Simulation summary

Formula & Space group & Case & Theory & Remark & Result & experiment \\
\hline
MnScInS4 & Imma & temperature: 600 K & r2SCAN meta-GGA & - & a-axis lattice thermal conductivity of a single 100 nm grain 1.6 W/(m·K); b-axis κ_ph within one 100 nm crystallite 1.9 W/(m·K); c-axis lattice thermal conductivity of a single 100 nm grain 1.6 W/(m·K) & - \\
Rb3LiCr2O8 & P-3m1 & - & r2SCAN meta-GGA & - & principal EFG component V_zz at the Li site -0.026 ×10²¹ V/m²; electric field gradient asymmetry η at the lithium nucleus 0.00; abs(C_Q) for Li 0.026 MHz; highest ν_NQR(Li) 0.013 MHz; principal EFG component V_zz at the Cr site -1.05 ×10²¹ V/m²; electric field gradient asymmetry η at the chromium nucleus 0.00 & - \\
SrCaCo2N2 & Pmmm & temperature: 300 & Boltzmann equation in PET-OMat, on a structure that the potential relaxed and DFT didn't & without scattering by spins & average κ_L at 300 K (MLIP, BTE) 24.44 W/(m·K); largest eigenvalue of the κ_l tensor at 300 K (MLIP + BTE) 57.40 W/(m·K); lattice thermal conductivity along the least conductive direction at 300 K (BTE, machine-learned potential) 6.96 W/(m·K); κ_ph anisotropy ratio (max/min, 300 K, MLFF + BTE) 8.25; average isotopically pure lattice thermal conductivity at 300 K (BTE, machine-learning potential) 24.81 W/(m·K); κ_L along a at 300 K (MLIP, BTE) 6.96 W/(m·K) & - \\
rutile GeO2 & P42/mnm & As on Ge's site next to F on O's site & HSE06 hybrid DFT & - & metastable (1+/2+) charge transition level above the VBM 2.89 eV; metastable (1+/2+) charge transition level below the CBM 0.85 eV; metastable (0/1+) charge transition level above the VBM 2.52 eV; metastable (0/1+) charge transition level below the CBM 1.22 eV & - \\
Ga2AsP(110) covered by Pt3Zn & - & - & r2SCAN with HSE06 band edges & this method failed its lab check & Schottky barrier height for electrons 1.08 eV; Schottky barrier height for holes 0.73 eV & - \\
Fr2CuBrCl3 & I4mm & - & r2SCAN+rVV10 & - & principal EFG component V_zz at the Cu site 6.28 ×10²¹ V/m²; electric field gradient asymmetry η at the copper nucleus 0.00; abs(C_Q) for Cu 33.4 MHz; highest ν_NQR(Cu) 16.7 MHz; principal EFG component V_zz at the Br site 27.7 ×10²¹ V/m²; electric field gradient asymmetry η at the bromine nucleus 0.00 & - \\
DyCuS2 & Pnma & temperature: 300 K & r2SCAN meta-GGA & - & median free path ℓ of the phonons that carry heat 37 nm; median group velocity v_g of the heat carriers 2.1 km s⁻¹; median lifetime of heat-carrying phonons 15 ps & - \\
RhPtSn & P63/mmc & - & r2SCAN meta-GGA & - & plasma energy 4.51 eV; r.m.s. Fermi speed 6.24 ×10⁵ m/s; ρλ 15.4 ×10⁻¹⁶ Ω m²; ħω_p,min 3.08 eV; highest plasma frequency ω_p in any direction 5.08 eV; resistivity–mean free path product along the best axis 12.3 ×10⁻¹⁶ Ω m² & - \\
Sc3In2Al & P4/mmm & - & DFT (PBEsol) & - & electronic density of states near the Fermi level (within about 0.4 eV) 0.823 states/eV per atom & - \\
Te0.54Ge0.23Sb0.23 glass & - & - & r2SCAN+rVV10 & a learned potential made the glass & harmonic c_V at 500 K 0.218 J g⁻¹ K⁻¹; harmonic c_V at 600 K 0.218 J g⁻¹ K⁻¹ & - \\
alpha-divanadium pentoxide & - & - & optB88-vdW & - & average volume per atom 13 Å3/atom & volume = 12.80 Å³/atom (292 K, diffraction) \\
AsTeSe & C2/m & - & r2SCAN + SOC & The undoped crystal's own electrons and holes change the coefficient by 10 μV/K or more up to 10¹⁹ per cm³ at 600 K and up to 10¹⁹ at 900 K, and the second set's often at heavier doping and lower temperature too. Those values hang on the gap, and on giving electrons and holes the same relaxation time. r2SCAN usually makes a gap too narrow. HSE06 gives these bands a gap of 0.43 eV & Seebeck coefficient at zero doping and T = 300 K 122 uV/K; Seebeck coefficient at zero doping and T = 600 K 91 uV/K; Seebeck coefficient at zero doping and T = 900 K 77 uV/K & - \\
InAl2Sb3 & Cc & In-on-Al antisite (InAl), under growth conditions most conducive to the defect, on the 4a site at (0.0, 0.25, 0.5) & r2SCAN+rVV10 with HSE06 band edges & - & formation energy (charge 0, Fermi level at VBM) 0.02 eV & - \\
amorphous Ge23Sb18Si18Se41 & - & - & r2SCAN+rVV10 & a learned potential made the glass; this method failed its lab check; its conductivities tend to be low & 600 K thermal conductivity by the Allen-Feldman (AF) method 0.161 W/(m·K) & - \\
CuMnIrO6 & C2/c & - & r2SCAN+U & - & DOS effective mass m_d* of the conduction band 3.3 m_0; N_c at 300 K 1.5e+20 cm⁻³; splitting between the lowest CB and the next like-spin CB 0.05 eV; effective mass of holes 2.7 m_0; hole DOS mass m_dh 5.4 m_0; effective density of states in the valence band at 300 K 3.1e+20 cm⁻³ & - \\
η-carbide W6Fe6C(111) & - & terminated by 3 Fe, with Fe beneath and, on the other side, Fe-terminated, with 3 W beneath & r2SCAN meta-GGA & - & mean surface energy γ 3.19 J m⁻²; half the trace of the mean surface stress tensor (tensile positive) 3.8 N/m & - \\
RhPt5(10-12) & P-3m1 & - & r2SCAN meta-GGA & perhaps lowered by a distortion & E_surf 1.9 J m⁻² & - \\
BaRhRuO6 & P312 & - & r2SCAN meta-GGA & - & phonon band center 350 cm^-1; Debye temperature from the mean phonon frequency 671 K; maximum phonon gap width Δω_max 68 cm^-1; zero-point energy 65.0 meV per atom; constant-volume specific heat (Cv, 298 K) 0.393 J g⁻¹ K⁻¹ & - \\
SrNi4O8(0001) & R-3m & - & r2SCAN meta-GGA & - & r²SCAN adsorption energy of H2O -1.45 eV; r²SCAN adsorption energy of NH3 -1.18 eV; adsorption energy of H2O relative to that of NH3 at the r²SCAN level -0.27 eV & - \\
Tl4Cd3F10 & I4/mmm & - & r2SCAN shifted to the HSE06 gap & - & photon energy hν at the 1 per micron onset of direct absorption 5.02 eV; calculated absorption onset energy minus bandgap 0.01 eV; photon energy hν at the 10 per micron onset of direct absorption 5.49 eV; direct contribution to the absorption coefficient at 589 nm 0.00 per μm; ideal solar cell efficiency η (thickness L = 0.5 μm, direct absorption) 0.0 % & - \\
Y2Fe9Al8 & R-3m & - & r2SCAN meta-GGA & - & total magnetic moment per atom 0.9 Bohr magnetons per atom & - \\
La5Fe2Al3 & Cmcm & - & r2SCAN meta-GGA & - & avg. Bader vol. (La) 28.0 Å^3; avg. Bader vol. (Fe) 22.8 Å^3; avg. Bader vol. (Al) 26.8 Å^3 & - \\
SrRhCu & Imma & - & r2SCAN meta-GGA & - & optical reflectivity R at 450 nm 52 %; optical reflectivity R at 550 nm 58 %; optical reflectivity R at 633 nm 58 %; optical reflectivity R at 650 nm 58 % & - \\
HfCuZn2 & Cmcm & - & r2SCAN meta-GGA & - & imaginary part of the dielectric constant due to interband transitions at 3 eV 13; imaginary part of the dielectric constant due to interband transitions at 5 eV 8.6 & - \\
WNiB2(210) & Pnma & spin-restricted & r2SCAN meta-GGA & - & E_surf 2.5 J m⁻² & - \\
Ge1−xSnx (x = 0.367) & Fd-3m & random substitutional alloy & r2SCAN meta-GGA & - & enthalpy of formation 0.1 eV per atom & - \\
KMg4P3 & R-3m & - & r2SCAN meta-GGA & - & B_0 44 GPa & - \\
CsMgBi & P4/nmm & - & r2SCAN+rVV10 & - & mass density 5.40 g cm⁻³; E_compound − E_competing phases -136 meV per atom; atomization energy per atom 2.36 eV per atom & - \\
CaZn2N2 & P-3m1 & - & revTPSS & - & calculated E_gap 0.6 eV & band gap = 1.92 eV (trigonal, isostructural to CaMg2N2, ceramic, 300 K, photoluminescence) \\
LaYO2(O2) & Cm & - & r2SCAN meta-GGA & - & distance between nearest oxygen atoms 1.49 Å; shortest Y–O bond length 2.27 Å; shortest La–O bond length 2.36 Å & - \\
LiTiF5 & C2/c & - & r2SCAN meta-GGA & - & hole eff. mass (8° from bc-plane normal) 6.2 m_0; m_h* along b 8.9 m_0; hole band mass in a direction inclined at 8° to [001] 20 m_0 & - \\
calcium pyroniobate (Ca2Nb2O7) & C2/m & free holes & HSE06 + SOC & - & thermopower at 900 K for a doping level of 1e+18 cm⁻³ 882 uV/K; thermopower at 900 K for a doping level of 1e+19 cm⁻³ 683 uV/K; thermopower at 900 K for a doping level of 1e+20 cm⁻³ 485 uV/K; thermopower at 900 K for a doping level of 1e+21 cm⁻³ 289 uV/K & - \\